## Au1 Ca1 Cu1 Ge2 in I-4m2, No. 119
LAK results
calculated band gap Eg: 0.00 eV

## Li8NpSe6 in R-3
r²SCAN results
E(VB) − E(VB−1) in the spin channel of the valence-band maximum: 0.00 eV

## 3C-SiC in F-43m
r²SCAN results
atomic volume: 10.3 Å³ per atom
experimental value: volume = 10.35 Å³/atom (diffraction)

## disilicon dinitride oxide in Cmc21, No. 36, Al–F complex (Al_Si–F_O)
HSE06 results
metastable acceptor ionization energy (0/-): 5.64 eV
metastable (0/-) level's depth below the conduction band minimum: 0.97 eV
metastable (-/2-) level relative to the valence band maximum: 4.13 eV
metastable (-/2-) level's depth below the conduction band minimum: 2.47 eV

## As1 S2 Te1 in P1, No. 1
r²SCAN+rVV10 and r²SCAN results
remark: signs depend on the cell's orientation
piezoelectric matrix element e31 (stress-charge form): 0.00 C/m²
piezoelectric matrix element e32 (stress-charge form): 0.07 C/m²
piezoelectric matrix element e33 (stress-charge form): 0.09 C/m²
piezoelectric matrix element e34 (stress-charge form): 0.00 C/m²
piezoelectric matrix element e35 (stress-charge form): -0.16 C/m²
piezoelectric matrix element e36 (stress-charge form): 0.00 C/m²

## Cl1 Cu1 Te2 in P21/c, No. 14
r²SCAN+rVV10 results
Cu–Cl nearest-neighbor distance: 2.32 Å
Cu–Te nearest-neighbor distance: 2.52 Å

## Rh5 Sc4 Ta1 in P4/mmm, No. 123
r²SCAN results
elastic stiffness C11: 211 GPa
elastic stiffness C12: 99.0 GPa
elastic stiffness C13: 137 GPa
elastic stiffness C33: 176 GPa
elastic stiffness C44: 59.4 GPa
elastic stiffness C66: 54.3 GPa

## La1 Na2 S4 Sm1 in P2/m, No. 10
HSE06 results
remark: 4f levels left out
calculated band gap Eg: 3.22 eV

## Na2NiF4 in Pbca
r²SCAN+U results
convex hull distance ΔE_hull: 15 meV atom⁻¹
theoretical density: 3.49 g/cm³

## F6 Ga1 Ge1 In1 in P3m1, No. 156
r²SCAN+rVV10 results
bulk/shear modulus ratio: 1.50
longitudinal sound velocity: 2.97 km s⁻¹
speed of sound (transverse waves): 1.76 km s⁻¹
Debye sound velocity vD: 1.95 km s⁻¹
Debye temperature TD: 229 K
theoretical minimum κL: 0.56 W/(m K)

## Mg1 Pt2 Rh1 Y3 Zn2 in Amm2, No. 38
r²SCAN results
elastic stiffness C44: 31.1 GPa
elastic stiffness C55: 45.6 GPa
elastic stiffness C66: 48.5 GPa

## Cs2 Cu1 O6 Se2 in C2/m, No. 12
r²SCAN shifted to the HSE06 gap results
refractive index n for 589 nm light polarised at 61° to the c axis: 1.71
n(589 nm) at 29° from the a axis: 1.75
refractive index for 589 nm light polarised parallel to the b-axis: 1.91

## Nb2AlC MAX phase in P63/mmc, +2.4% shear strain between [1-100] and [11-20]
LDA results
electronic DOS in a window of about ±0.2 eV centered on the Fermi energy: 0.403 states/eV per atom

## NiIrZn in I4mm, 193Ir Mössbauer spectrum
r²SCAN results
δIS (Ir, rel. to Ir metal): 0.19 mm/s

## Al2 Ni1 Sr1 in Cmcm, No. 63
r²SCAN results
remark: metallic, and in good metals electrons carry most of the heat
bulk/shear modulus ratio: 1.47
longitudinal sound velocity: 5.33 km s⁻¹
speed of sound (transverse waves): 3.18 km s⁻¹
Debye sound velocity vD: 3.52 km s⁻¹
Debye temperature TD: 381 K
theoretical minimum κL: 0.86 W/(m K)

## Mn3O4 in I41/a
r²SCAN+U results
elastic stiffness C11: 224 GPa
elastic stiffness C12: 107 GPa
elastic stiffness C13: 141 GPa
elastic stiffness C33: 218 GPa
elastic stiffness C44: 74.3 GPa
elastic stiffness C66: 36.6 GPa

## Ba1 C4 Mg3 O12 in R32, No. 155, Mg-on-Ba antisite defect, in the growth that favours it most
r²SCAN with HSE06 band edges results
remark: further charges may be stable; Its formation energy is below zero at every Fermi level, so either the crystal takes up this defect in bulk, or a competing phase that would limit it isn't listed
formation energy (EF = Eg/2): -0.49 eV

## Cr1 Mn4 W1 in F-43m, No. 216
HSE06 results
electronic DOS in a window of about ±0.4 eV centered on the Fermi energy: 0.878 states/eV per atom

## P63/mmc Ru(10-10) on I-4 Zr3Te(110)
r²SCAN+rVV10 results
interface separation energy: 5.34 J/m2
shortest nearest-neighbour distance across the interface: 2.43 Å
Φ(film) − Φ(substrate): 1.32 eV

## Fm-3m Pb(110) on I41/amd SrCu2O2(100)
r²SCAN+rVV10 results
shortest nearest-neighbour distance across the interface: 2.40 Å
interface dipole barrier: 0.647 eV

## Ca2Rh2GeSi in P4mm
r²SCAN results
bulk modulus B: 75 GPa

## C6H10N2O4 in Ibam, No. 72
HSE06 results
calculated band gap Eg: 2.30 eV

## LiGa2Ge in P4/mmm
GGA-PBEsol results
electronic DOS in a window of about ±0.2 eV centered on the Fermi energy: 0.303 states/eV per atom
isotropic shear modulus μ (Hill approximation): 18.14 GPa
Hill-averaged Young's modulus: 49.25 GPa
elastic stiffness coefficient c11: 78.75 GPa
elastic stiffness coefficient c12: 42.62 GPa
elastic stiffness coefficient c13: 46.80 GPa

## O4 Sb1 Sn1 in Cmmm, No. 65
HSE06 results
calculated band gap Eg: 1.22 eV

## potassium trisulfide in Cmc21, No. 36, (100) surface, 14.3 Å film
HSE06 results
surface energy: 0.23 J/m2

## C13H10Ag3As2NO5 in P-1, No. 2
r²SCAN+rVV10 results
C–H nearest-neighbor distance: 1.08 Å
C–N nearest-neighbor distance: 1.16 Å
first-neighbor distance r(C–C): 1.39 Å
As–O nearest-neighbor distance: 1.66 Å
Ag–C nearest-neighbor distance: 2.01 Å
Ag–N nearest-neighbor distance: 2.09 Å

## orthorhombic distrontium silicide
r²SCAN results
F_vib including zero-point energy at 50 K: 23 meV atom⁻¹
F_vib including zero-point energy at 100 K: 17 meV atom⁻¹
F_vib including zero-point energy at 200 K: -9 meV atom⁻¹
F_vib including zero-point energy at 298 K: -45 meV atom⁻¹
F_vib including zero-point energy at 600 K: -202 meV atom⁻¹
F_vib including zero-point energy at 1000 K: -470 meV atom⁻¹

## Hf2Ni2Al in Cmmm
r²SCAN results
plasma frequency ωp: 4.63 eV
Fermi velocity vF (rms): 4.56 ×10⁵ m/s
ρλ: 11.1 ×10⁻¹⁶ Ω m²
smallest intraband plasma frequency: 3.28 eV
ħω_p (max): 5.72 eV
resistivity–mean free path product along the best axis: 7.65 ×10⁻¹⁶ Ω m²

## Ca3 Ga1 In1 in Cmcm, No. 63
r²SCAN results
real part of the dielectric function at 633 nm: -10
imaginary part of the dielectric function at 633 nm: 8.9

## Ga1 O8 Ti2 V1 in Cmce, No. 64
r²SCAN+rVV10 results
shear modulus: 102 GPa
tensile modulus: 261 GPa

## Al2 Ba1 Cu2 in I4/mmm, No. 139
r²SCAN results
average partial charge on barium by Bader partitioning: 1.23 e
average partial charge on copper by Bader partitioning: -1.75 e
average partial charge on aluminum by Bader partitioning: 1.14 e

## Ga2 Mo1 Ti3 in P4/mmm, No. 123, (110) surface, 11.3 Å film
GGA-PBEsol results
vacuum work function: 4.52 eV